First-principles data

## RuPt3Cu2Al6 (space group I4mm)
GGA-PBEsol results
B0: 173 GPa

## Ti5Co4Ga (space group #123)
r2SCAN meta-GGA results
average interband contribution to Im(ε) in the 800–2500 nm range: 28

## GeSe (space group #166), mobile electrons
r²SCAN + SOC results
remark: The undoped crystal's own electrons and holes change the coefficient by 10 μV/K or more up to 10¹⁹ per cm³ at 300 K, up to 10²⁰ at 600 K and up to 10²⁰ at 900 K, and the second set's often at heavier doping and lower temperature too. Those values hang on the gap, and on giving electrons and holes the same relaxation time. r2SCAN usually makes a gap too narrow. HSE06 gives these bands a gap of 0.23 eV
S at carrier concentration 1e+18 cm⁻³ and T = 300 K: -180 μV K⁻¹
S at carrier concentration 1e+19 cm⁻³ and T = 300 K: -275 μV K⁻¹
S at carrier concentration 1e+20 cm⁻³ and T = 300 K: -125 μV K⁻¹
S at carrier concentration 1e+21 cm⁻³ and T = 300 K: -36 μV K⁻¹

## Zr2Nb2CN3 (space group #44)
PBEsol+DMFT results
computed bandgap energy: 0.00 eV

## HfO2 (space group P42/nmc)
r2SCAN meta-GGA results
remark: doubtful: two programs disagree under PBEsol
static k value: 120.5
measured: HfO2 (phase not stated): static permittivity = 25 (298 K)

## BaSn5 (space group #191), (0001) facet, top layer a half-occupied layer of Ba, then 2 Sn
r2SCAN meta-GGA results
electron work function: 1.67 eV

## Mg2Sn2AsP3 (space group C2), (100) surface
r²SCAN+rVV10 results
remark: may be polar
surface formation energy: 1.07 J m-2

## Ti3Sn7O20 (space group #65)
r²SCAN, of the electrons alone, at long wavelengths results
birefringence magnitude: 0.146
RI: 2.190

## CsHoSiS4 (space group #19)
r²SCAN+rVV10 results
Pugh's ratio B/G: 1.89
longitudinal acoustic velocity: 3.48 km s⁻¹
vt: 1.94 km s⁻¹
average acoustic velocity: 2.16 km s⁻¹
θD: 216 K
κL,min: 0.46 W m⁻¹ K⁻¹

## NaCeSe2 (space group #166)
HSE06 hybrid DFT results
computed smallest valence-to-conduction band separation at the same k-point: 3.01 eV

## CoCu47Sn16 (space group #8)
r2SCAN meta-GGA results
D_calc: 9.14 g/cm3
decomposition energy ΔEd (compound minus competing phases): 35 meV atom⁻¹
cohesive energy: 3.71 eV atom⁻¹
N(EF): 0.27 per eV per atom

## FeScO3 (space group P63/mmc)
HSE06 hybrid DFT results
maximum absolute local magnetic moment on Fe (atomic-sphere integration): 3.86 Bohr magnetons
measured: FeScO3 (R3c): ordered moment = 3.71 μB (for Fe, roughly, at 5 K)

## LiTlCeSe3 (space group P21/m)
r²SCAN+rVV10 results
ΔE_hull: 67 meV atom⁻¹
cohesive energy: 4.10 eV atom⁻¹
D_calc: 5.83 g/cm3
formation energy E_f calculated with spin–orbit coupling (SOC): -1.341 eV atom⁻¹

## CeCr2IO8 (space group #65)
r2SCAN meta-GGA results
maximum spin moment within an atomic sphere: 2.36 Bohr magnetons

## Ir2GeSi (space group #31)
r2SCAN meta-GGA results
spectral position of the reflectivity minimum: 670 nm
reflectivity at the bottom of the spectral dip: 34 %

## interface between CaAl2 and SiGe(001)
r²SCAN with HSE06 band edges results
remark: this method failed its lab check
electron injection barrier: 0.53 eV
hole injection barrier: 0.51 eV